DFT results

1. monoclinic Ag2CO3: PET-OMAD-S (machine-learned potential) lowest zone-center optical phonon frequency (negative if imaginary) 18.81 cm^-1, mean coefficient of linear thermal expansion at T = 300 K 21.73 ×10⁻⁶ K⁻¹, overall Grueneisen parameter (T = 300 K) 1.360, heat capacity at 300 K under constant pressure 109.80 J/(mol K), 298.15 K entropy 160.80 J/(mol K); vs experiment: heat capacity 112.3 J/(mol K) (298 K), standard entropy 167 J/(mol K) (298.15 K, evaluated compilation)
2. cubic MgRh2Si (space group Fm-3m, No. 225): r²SCAN lowest zone-center optical phonon frequency (negative if imaginary) 195.1 cm^-1, mean coefficient of linear thermal expansion at T = 300 K 10.35 ×10⁻⁶ K⁻¹, overall Grueneisen parameter (T = 300 K) 2.218, heat capacity at 300 K under constant pressure 91.84 J/(mol K), 298.15 K entropy 105.04 J/(mol K)
3. cubic LaNiSb (space group F-43m, No. 216): r²SCAN lowest zone-center optical phonon frequency (negative if imaginary) 104.0 cm^-1, mean coefficient of linear thermal expansion at T = 300 K 14.64 ×10⁻⁶ K⁻¹, overall Grueneisen parameter (T = 300 K) 2.203, heat capacity at 300 K under constant pressure 74.94 J/(mol K), 298.15 K entropy 124.08 J/(mol K)
4. monoclinic Al3PAsSb (space group Cm, No. 8): GGA-PBEsol lowest zone-center optical phonon frequency (negative if imaginary) 73.46 cm^-1, mean coefficient of linear thermal expansion at T = 300 K 3.171 ×10⁻⁶ K⁻¹, overall Grueneisen parameter (T = 300 K) 0.433, heat capacity at 300 K under constant pressure 131.58 J/(mol K), 298.15 K entropy 167.22 J/(mol K)
5. trigonal MgLaCuP2 (space group P3m1, No. 156): r²SCAN lowest zone-center optical phonon frequency (negative if imaginary) 102.6 cm^-1, mean coefficient of linear thermal expansion at T = 300 K 13.72 ×10⁻⁶ K⁻¹, linear thermal expansion coefficient perpendicular to the c axis at 300 K 13.78 ×10⁻⁶ K⁻¹, c-axis coefficient of thermal expansion (CTE) at 300 K 13.61 ×10⁻⁶ K⁻¹, overall Grueneisen parameter (T = 300 K) 1.808, heat capacity at 300 K under constant pressure 116.70 J/(mol K)
6. cubic TaRu2Ti (space group Fm-3m, No. 225): PET-OMAD-S (machine-learned potential) lowest zone-center optical phonon frequency (negative if imaginary) 170.6 cm^-1, mean coefficient of linear thermal expansion at T = 300 K 7.232 ×10⁻⁶ K⁻¹, overall Grueneisen parameter (T = 300 K) 1.909, heat capacity at 300 K under constant pressure 95.16 J/(mol K), 298.15 K entropy 128.40 J/(mol K)
7. orthorhombic Be4CdSSe4 (space group Imm2, No. 44): GGA-PBEsol lowest zone-center optical phonon frequency (negative if imaginary) 61.20 cm^-1, mean clamped-ion dielectric constant 6.296, mean coefficient of linear thermal expansion at T = 300 K 6.541 ×10⁻⁶ K⁻¹, overall Grueneisen parameter (T = 300 K) 0.783, heat capacity at 300 K under constant pressure 206.2 J/(mol K), 298.15 K entropy 248.7 J/(mol K)
8. L12 Cu3Al (space group Pm-3m): r²SCAN lowest zone-center optical phonon frequency (negative if imaginary) 166.3 cm^-1, mean coefficient of linear thermal expansion at T = 300 K 14.39 ×10⁻⁶ K⁻¹, overall Grueneisen parameter (T = 300 K) 2.006, heat capacity at 300 K under constant pressure 95.76 J/(mol K), 298.15 K entropy 121.24 J/(mol K); vs experiment: Cu3Al (phase not stated): heat capacity 96.4 J/(mol K) (298 K)
9. orthorhombic WMo (space group Cmmm, No. 65): GGA-PBEsol lowest zone-center optical phonon frequency (negative if imaginary) 144.7 cm^-1, mean coefficient of linear thermal expansion at T = 300 K 4.737 ×10⁻⁶ K⁻¹, overall Grueneisen parameter (T = 300 K) 1.696, heat capacity at 300 K under constant pressure 47.88 J/(mol K), 298.15 K entropy 61.38 J/(mol K)
10. V3Cu (space group Cmmm): PET-OMAD-S (machine-learned potential) lowest zone-center optical phonon frequency (negative if imaginary) 95.33 cm^-1, mean coefficient of linear thermal expansion at T = 300 K 10.32 ×10⁻⁶ K⁻¹, overall Grueneisen parameter (T = 300 K) 1.728, heat capacity at 300 K under constant pressure 93.80 J/(mol K), 298.15 K entropy 115.76 J/(mol K)
11. monoclinic Si2C3 (space group C2/m, No. 12): GGA-PBEsol lowest zone-center optical phonon frequency (negative if imaginary) 200.4 cm^-1, mean coefficient of linear thermal expansion at T = 300 K 3.602 ×10⁻⁶ K⁻¹, overall Grueneisen parameter (T = 300 K) 0.936, heat capacity at 300 K under constant pressure 72.10 J/(mol K), 298.15 K entropy 50.30 J/(mol K)
12. marcasite-type FeSe2, at a pressure of 8 GPa: GGA-PBEsol lowest zone-center optical phonon frequency (negative if imaginary) 153.5 cm^-1, mean coefficient of linear thermal expansion at T = 300 K 6.469 ×10⁻⁶ K⁻¹, overall Grueneisen parameter (T = 300 K) 1.412, heat capacity at 300 K under constant pressure 66.81 J/(mol K), 298.15 K entropy 71.55 J/(mol K); vs experiment: FeSe2 (Pnnm) at ambient pressure: heat capacity 72.9 J/(mol K) (298.15 K, quoted from a thermodynamic data assessment); FeSe2 (ferroselite, Pnnm) at ambient pressure: standard entropy 20.76 cal/(mol K) (298 K)
13. scheelite SrWO4: PET-OMAD-S (machine-learned potential) lowest zone-center optical phonon frequency (negative if imaginary) 64.79 cm^-1, mean coefficient of linear thermal expansion at T = 300 K 11.64 ×10⁻⁶ K⁻¹, overall Grueneisen parameter (T = 300 K) 1.083, heat capacity at 300 K under constant pressure 117.00 J/(mol K), 298.15 K entropy 143.88 J/(mol K); vs experiment: linear thermal expansion coefficient 13.21 10⁻⁶/K (along c, 303 K, quoted from Deshpande and Suryanarayana), heat capacity 125.5 J/(mol K) (298 K), standard entropy 138 J/(mol K) (tetragonal)
14. NiB (space group Cmcm): r²SCAN lowest zone-center optical phonon frequency (negative if imaginary) 201.1 cm^-1, mean coefficient of linear thermal expansion at T = 300 K 9.046 ×10⁻⁶ K⁻¹, overall Grueneisen parameter (T = 300 K) 1.895, heat capacity at 300 K under constant pressure 37.90 J/(mol K), 298.15 K entropy 34.48 J/(mol K); vs experiment: heat capacity 34.63 J/(mol K) (298.15 K), standard entropy 30.13 J/(mol K) (298.15 K)
15. Hf4BN3 (space group Pm-3m): PET-OMAD-S (machine-learned potential) lowest zone-center optical phonon frequency (negative if imaginary) 138.6 cm^-1, mean coefficient of linear thermal expansion at T = 300 K 6.766 ×10⁻⁶ K⁻¹, overall Grueneisen parameter (T = 300 K) 1.761, heat capacity at 300 K under constant pressure 157.04 J/(mol K), 298.15 K entropy 172.16 J/(mol K)
16. tetragonal CuO (space group P42/mmc, No. 131): GGA-PBEsol lowest zone-center optical phonon frequency (negative if imaginary) 174.1 cm^-1, mean coefficient of linear thermal expansion at T = 300 K 3.701 ×10⁻⁶ K⁻¹, overall Grueneisen parameter (T = 300 K) 0.541, heat capacity at 300 K under constant pressure 41.36 J/(mol K), 298.15 K entropy 45.14 J/(mol K); vs experiment: CuO (C2/c): linear thermal expansion coefficient 9.3 10⁻⁶/K (mean), heat capacity 44.4 J/(mol K) (298 K); CuO (tenorite, C2/c): standard entropy 42.63 J/(mol K) (298 K)
17. cubic WIr3 (space group Pm-3m, No. 221): r²SCAN lowest zone-center optical phonon frequency (negative if imaginary) 103.6 cm^-1, mean coefficient of linear thermal expansion at T = 300 K 6.850 ×10⁻⁶ K⁻¹, overall Grueneisen parameter (T = 300 K) 2.777, heat capacity at 300 K under constant pressure 99.60 J/(mol K), 298.15 K entropy 146.60 J/(mol K)
18. tetragonal SrPd2As2 (space group I4/mmm, No. 139): PET-OMAD-S (machine-learned potential) lowest zone-center optical phonon frequency (negative if imaginary) 26.52 cm^-1, mean coefficient of linear thermal expansion at T = 300 K 18.47 ×10⁻⁶ K⁻¹, overall Grueneisen parameter (T = 300 K) 2.286, heat capacity at 300 K under constant pressure 125.10 J/(mol K), 298.15 K entropy 210.10 J/(mol K); vs experiment: heat capacity 124 J/(mol K) (300 K, relaxation calorimetry)
19. tetragonal HfTiO4 (space group I41/amd, No. 141): GGA-PBEsol lowest zone-center optical phonon frequency (negative if imaginary) 106.4 cm^-1, mean coefficient of linear thermal expansion at T = 300 K 3.178 ×10⁻⁶ K⁻¹, overall Grueneisen parameter (T = 300 K) 0.767, heat capacity at 300 K under constant pressure 113.04 J/(mol K), 298.15 K entropy 122.04 J/(mol K)
20. calcite-type MgCO3, at a pressure of 5 GPa: GGA-PBEsol lowest zone-center optical phonon frequency (negative if imaginary) 222.8 cm^-1, mean coefficient of linear thermal expansion at T = 300 K 8.619 ×10⁻⁶ K⁻¹, overall Grueneisen parameter (T = 300 K) 1.243, heat capacity at 300 K under constant pressure 74.55 J/(mol K), 298.15 K entropy 61.55 J/(mol K); vs experiment: MgCO3 (R-3c) at ambient pressure: Grüneisen parameter 1.35 (single crystal, 298 K, thermodynamic, with Hill average bulk modulus), heat capacity 75.5 J/(mol K) (298.15 K, evaluated table of thermochemical data); MgCO3 (calcite, R-3c) at ambient pressure: linear thermal expansion coefficient 11 10⁻⁶/K; MgCO3 (magnesite, R-3c) at ambient pressure: standard entropy 65.7 J/(mol K) (298.15 K)
21. monoclinic GeSi3O8 (space group C2/m, No. 12): r²SCAN lowest zone-center optical phonon frequency (negative if imaginary) 216.7 cm^-1, mean coefficient of linear thermal expansion at T = 300 K 4.152 ×10⁻⁶ K⁻¹, overall Grueneisen parameter (T = 300 K) 1.229, heat capacity at 300 K under constant pressure 174.4 J/(mol K), 298.15 K entropy 107.90 J/(mol K)
22. tetragonal SnSi2 (space group I-4m2, No. 119): GGA-PBEsol lowest zone-center optical phonon frequency (negative if imaginary) 63.58 cm^-1, mean coefficient of linear thermal expansion at T = 300 K 3.654 ×10⁻⁶ K⁻¹, overall Grueneisen parameter (T = 300 K) 0.522, heat capacity at 300 K under constant pressure 65.31 J/(mol K), 298.15 K entropy 82.71 J/(mol K)
23. rhombohedral Sc2O3 (space group R-3, No. 148): PET-OMAD-S (machine-learned potential) lowest zone-center optical phonon frequency (negative if imaginary) 182.8 cm^-1, mean coefficient of linear thermal expansion at T = 300 K 7.646 ×10⁻⁶ K⁻¹, overall Grueneisen parameter (T = 300 K) 1.195, heat capacity at 300 K under constant pressure 97.00 J/(mol K), 298.15 K entropy 83.65 J/(mol K); vs experiment: Sc2O3 (Ia-3): linear thermal expansion coefficient 7.7 10⁻⁶/K (293 to 2073 K), standard entropy 77 J/(mol K) (298.15 K, evaluated compilation); Sc2O3 (Mn2O3 type, Ia-3): heat capacity 94.2 J/(mol K) (298 K)
24. cotunnite-type CaH2 (space group Pnma, No. 62): PET-OMAD-S (machine-learned potential) lowest zone-center optical phonon frequency (negative if imaginary) 121.2 cm^-1, mean coefficient of linear thermal expansion at T = 300 K 16.07 ×10⁻⁶ K⁻¹, overall Grueneisen parameter (T = 300 K) 1.233, heat capacity at 300 K under constant pressure 39.00 J/(mol K), 298.15 K entropy 36.15 J/(mol K); vs experiment: heat capacity 41 J/(mol K) (298.15 K), standard entropy 42 J/(mol K) (298.15 K)
25. cubic Ru2GaAl (space group Fm-3m, No. 225): PET-OMAD-S (machine-learned potential) lowest zone-center optical phonon frequency (negative if imaginary) 159.4 cm^-1, mean coefficient of linear thermal expansion at T = 300 K 9.513 ×10⁻⁶ K⁻¹, overall Grueneisen parameter (T = 300 K) 2.058, heat capacity at 300 K under constant pressure 93.16 J/(mol K), 298.15 K entropy 116.48 J/(mol K)
26. cubic LiAgPtSn (space group F-43m, No. 216): GGA-PBEsol lowest zone-center optical phonon frequency (negative if imaginary) 126.7 cm^-1, mean coefficient of linear thermal expansion at T = 300 K 15.09 ×10⁻⁶ K⁻¹, overall Grueneisen parameter (T = 300 K) 2.183, heat capacity at 300 K under constant pressure 97.00 J/(mol K), 298.15 K entropy 160.36 J/(mol K)
27. cubic CuNiP (space group F-43m, No. 216): r²SCAN lowest zone-center optical phonon frequency (negative if imaginary) 190.1 cm^-1, mean coefficient of linear thermal expansion at T = 300 K 12.96 ×10⁻⁶ K⁻¹, overall Grueneisen parameter (T = 300 K) 2.051, heat capacity at 300 K under constant pressure 70.95 J/(mol K), 298.15 K entropy 87.93 J/(mol K)
28. rhombohedral AlIn5N6 (space group R3, No. 146): PET-OMAD-S (machine-learned potential) lowest zone-center optical phonon frequency (negative if imaginary) 88.55 cm^-1, mean coefficient of linear thermal expansion at T = 300 K 4.139 ×10⁻⁶ K⁻¹, overall Grueneisen parameter (T = 300 K) 0.798, heat capacity at 300 K under constant pressure 229.0 J/(mol K), 298.15 K entropy 250.8 J/(mol K)
29. anticotunnite Mg2Ge: r²SCAN lowest zone-center optical phonon frequency (negative if imaginary) 55.91 cm^-1, mean coefficient of linear thermal expansion at T = 300 K 19.46 ×10⁻⁶ K⁻¹, overall Grueneisen parameter (T = 300 K) 1.726, heat capacity at 300 K under constant pressure 72.24 J/(mol K), 298.15 K entropy 95.37 J/(mol K); vs experiment: Mg2Ge (Fm-3m): linear thermal expansion coefficient 15 10⁻⁶/K (300 K), Grüneisen parameter 1.38 (high-temperature value, thermal expansion), heat capacity 16.62 cal/(mol K) (298 K), standard entropy 20.67 cal/(mol K) (298 K)
30. cubic RhAsS (space group P213, No. 198): r²SCAN lowest zone-center optical phonon frequency (negative if imaginary) 145.9 cm^-1, mean coefficient of linear thermal expansion at T = 300 K 6.854 ×10⁻⁶ K⁻¹, overall Grueneisen parameter (T = 300 K) 1.434, heat capacity at 300 K under constant pressure 66.42 J/(mol K), 298.15 K entropy 70.53 J/(mol K)
31. monoclinic AlIn3P3As (space group Pm, No. 6): GGA-PBEsol lowest zone-center optical phonon frequency (negative if imaginary) 43.68 cm^-1, mean coefficient of linear thermal expansion at T = 300 K 4.341 ×10⁻⁶ K⁻¹, overall Grueneisen parameter (T = 300 K) 0.584, heat capacity at 300 K under constant pressure 180.40 J/(mol K), 298.15 K entropy 248.40 J/(mol K)
32. trigonal GeSi5 (space group P3m1, No. 156): PET-OMAD-S (machine-learned potential) lowest zone-center optical phonon frequency (negative if imaginary) 76.97 cm^-1, mean coefficient of linear thermal expansion at T = 300 K 2.171 ×10⁻⁶ K⁻¹, linear thermal expansion coefficient perpendicular to the c axis at 300 K 2.200 ×10⁻⁶ K⁻¹, c-axis coefficient of thermal expansion (CTE) at 300 K 2.112 ×10⁻⁶ K⁻¹, overall Grueneisen parameter (T = 300 K) 0.327, heat capacity at 300 K under constant pressure 123.78 J/(mol K)